- La2Co4Ge3Sb in P4mm, No. 99: r²SCAN energy above the convex hull 74 meV atom⁻¹, atomization energy per atom 4.62 eV per atom, electronic density of states at the Fermi level N(EF) 0.52 per eV per atom, unrenormalized Sommerfeld coefficient γ0 12.2 mJ/(mol K²), ρ 7.79 g/cc, formation energy per atom including spin-orbit coupling -0.523 eV per atom
- divanadium carbide (V2C) in Pnma, No. 62: r²SCAN energy above the convex hull 0.0 meV atom⁻¹, atomization energy per atom 6.22 eV per atom, electronic density of states at the Fermi level N(EF) 0.27 per eV per atom, unrenormalized Sommerfeld coefficient γ0 1.89 mJ/(mol K²), ρ 5.85 g/cc; vs experiment: V2C (phase not stated): density = 5.665 g/cm³ (X-ray); VC0.5 (alloy, orthorhombic, Pbcn): Sommerfeld coefficient = 2.27 mJ/(mol K²)
- K3U3GeS8 in R-3m, No. 166: r²SCAN+rVV10 energy above the convex hull 57 meV atom⁻¹, atomization energy per atom 4.85 eV per atom, electronic density of states at the Fermi level N(EF) 0.24 per eV per atom, unrenormalized Sommerfeld coefficient γ0 8.5 mJ/(mol K²), ρ 4.69 g/cc, formation energy per atom including spin-orbit coupling -1.553 eV per atom
- TiRh in Cmmm: r²SCAN energy above the convex hull 6 meV atom⁻¹, atomization energy per atom 5.87 eV per atom, electronic density of states at the Fermi level N(EF) 0.96 per eV per atom, unrenormalized Sommerfeld coefficient γ0 4.52 mJ/(mol K²), ρ 8.51 g/cc; vs experiment: TiRh (phase not stated): Sommerfeld coefficient = 4.92 mJ/(mol K²) (low-temperature specific heat), density = 8.31 g/cm³
- rubidium cobalt manganese bromide (RbCo2MnBr8) in R-3, No. 148: r²SCAN+U+rVV10 energy above the convex hull 87 meV atom⁻¹, electronic density of states at the Fermi level N(EF) 0.56 per eV per atom, unrenormalized Sommerfeld coefficient γ0 15.7 mJ/(mol K²), ρ 4.30 g/cc
- LaMg4 intermetallic in Immm, No. 71: r²SCAN energy above the convex hull 69 meV atom⁻¹, atomization energy per atom 2.22 eV per atom, electronic density of states at the Fermi level N(EF) 0.62 per eV per atom, unrenormalized Sommerfeld coefficient γ0 7.25 mJ/(mol K²), ρ 2.97 g/cc
- LaRhIn4 intermetallic in Pmma, No. 51: r²SCAN energy above the convex hull 28 meV atom⁻¹, atomization energy per atom 3.76 eV per atom, electronic density of states at the Fermi level N(EF) 0.30 per eV per atom, unrenormalized Sommerfeld coefficient γ0 4.26 mJ/(mol K²), ρ 8.26 g/cc
- strontium tin phosphide (SrSnP) in P4/nmm, No. 129: r²SCAN+rVV10 energy above the convex hull 0.0 meV atom⁻¹, atomization energy per atom 3.88 eV per atom, electronic density of states at the Fermi level N(EF) 0.27 per eV per atom, unrenormalized Sommerfeld coefficient γ0 1.92 mJ/(mol K²), ρ 4.65 g/cc, formation energy per atom including spin-orbit coupling -0.891 eV per atom; vs experiment: Sommerfeld coefficient = 2.769 mJ/(mol K²) (by heat capacity, on a single crystal)